First-principles data

HSE06+D3 predicts that As2Li2Th (P-3m1) has a volume per atom of 20.8 Å³ per atom.
In the lab, CsBi2CuS4 (Cmc21) shows a volume of 26.35 Å³/atom (diffraction). PBE gives CsBi2CuS4 (Cmc21) a volume per atom of 27.6 Å³ per atom.
r2SCAN gives AgAu7 (Fm-3m) a heat of formation of -0.03 eV atom⁻¹.
r2SCAN gives NaZnScSe3 (R3m) a heat of formation of -1.49 eV atom⁻¹.
HSE06 predicts that Na2PbSe2 (P-3m1) has a calculated E_g of 2.04 eV.
r2SCAN gives BeGeSr (P6_3/mmc) a calculated density of 4.25 g cm⁻³, a decomposition energy (negative if stable) of 30 meV/atom, a cohesive energy of 3.61 eV atom⁻¹ and a Fermi-level density of states of 0.20 per eV per atom.
r2SCAN gives Ni4AlB4 (Immm) a K_0 of 233 GPa.
r2SCAN predicts that AsCrO6V (P4_2nm) has a largest atomic magnetic moment of 2.29 μ_B and a saturation magnetisation μ_0M_s of 0.00 T.